Calculated properties

When Cu2SnPS4F (space group P4/nmm) is calculated with r²SCAN+rVV10, the volume per atom is 19 Å³/atom.
When NiCr3S6O24 (space group R3, no. 146) is calculated with r2SCAN meta-GGA, the volume per atom is 12 Å³/atom.
When full-Heusler AlFe2Ta (space group Fm-3m, no. 225) (under 8 GPa pressure) is calculated with DFT (PBEsol), the volume per atom is 12 Å³/atom.
When Pd3RhSb2 (space group C2/m, no. 12) is calculated with r2SCAN meta-GGA, the volume per atom is 17 Å³/atom.
We ran DFT (PBEsol) on Sc5GeTe4 (space group I4/m) and found that its volume per atom is 24 Å³/atom.
When K3SiTe3 (space group C2/m, no. 12) is calculated with r²SCAN+rVV10, the volume per atom is 37 Å³/atom. Measurements on it find a volume of 37.13 Å³/atom (diffraction).
When Pd4Se (space group P-421c, no. 114) is calculated with DFT (PBEsol), the volume per atom is 15 Å³/atom.
When Al3Cu2NiZrSc2 (space group Amm2, no. 38) ((100)-plane biaxial strain: +2.25%) is calculated with HSE06 hybrid DFT, the volume per atom is 17 Å³/atom.
When InLaSr (space group P63/mmc, no. 194) is calculated with r2SCAN meta-GGA, the volume per atom is 35 Å³/atom.
We ran HSE06 hybrid DFT on BaPdSe2O6 (space group C2/c, no. 15) and found that its volume per atom is 18 Å³/atom.
When RuFe3Hf2 (space group P63/mmc, no. 194) is calculated with r2SCAN meta-GGA, the volume per atom is 15 Å³/atom.
When AlZnTa2 (space group Amm2, no. 38) ((001)-plane biaxial strain: +3%) is calculated with HSE06 hybrid DFT, the volume per atom is 17 Å³/atom.